Calculated properties

formula & space group & case & theory & remark & result & measured \\
\hline
CsPaAs2 & R-3m & - & r²SCAN+rVV10 & - & electron eff. mass (ab plane) 12 m₀; effective electron mass in the c direction 6.4 m₀ & - \\
Rb3ZrSe3 & C2/m, #12 & - & r²SCAN+rVV10 & - & distance to the convex hull 35 meV/atom; energy of cohesion 3.80 eV atom⁻¹; mass density 3.78 g/cc & - \\
HgTe & P3221 & Pm on Hg's site & r²SCAN+rVV10 with HSE06 band edges & further charges may be stable; 4f levels left out & (+/-) CTL above the VBM 0.89 eV; (+/-) CTL below the CBM 0.07 eV & - \\
LiHg2AlO4 & P2/c, #13 & pH: 7 & a Pourbaix diagram (r²SCAN, with tabulated energies of ions and oxides) & - & Gibbs free energy relative to the stable Pourbaix phases at 1.23 V and pH 7 0.22 eV atom⁻¹; mole fraction of constituent elements other than O and H leached or evolved as gas at 1.23 V, pH 7 75 % & - \\
CuCoBr4 & P2/m & - & HSE06 & - & computed band gap 1.19 eV & - \\
BaGa2As2O7 & R32, #155 & - & r²SCAN & - & single-crystal elastic constant C11 124 GPa; single-crystal elastic constant C12 64.2 GPa; single-crystal elastic constant C13 38.9 GPa; single-crystal elastic constant C33 83.5 GPa; single-crystal elastic constant C44 11.5 GPa; single-crystal elastic constant C14 5.6 GPa & - \\
ZrNiSn half-Heusler & - & - & PBE & - & mean atomic volume 19.4 Å³ per atom & volume = 18.91 Å³/atom (diffraction) \\
Cu2Ga2TeSe3 & C2, #5 & for T = 300 K & r²SCAN & - & phononic part of the thermal conductivity 7.0 W/m-K; κL (isotopically pure) 7.1 W/m-K; κ_lat (grain size 100 nm) 3.1 W/m-K; lattice contribution to the thermal diffusivity 4.1 mm²/s; volumetric heat capacity at constant volume 1.70 MJ/(m³ K); anharmonic phonon line width in % of frequency (heat-capacity-weighted average) 1.7 & - \\